r2SCAN+rVV10 predicts that monoclinic silicon diarsenide (SiAs2) (C2/m, No. 12) has an energy of formation of 0.0 eV per atom. Experiment gives SiAs2 (Pbam) a formation enthalpy of -0.03835 eV/atom (298 K, direct synthesis drop calorimetry). r2SCAN gives orthorhombic Mg1 O3 V1 (Cmcm, No. 63) (+0.8% biaxial strain in the (100) plane) a largest spin moment on one atom of 1.029 μB, an energy relative to the unstrained cell of 1.329 meV/atom and a mean in-plane stress, positive in tension of 2.176 GPa.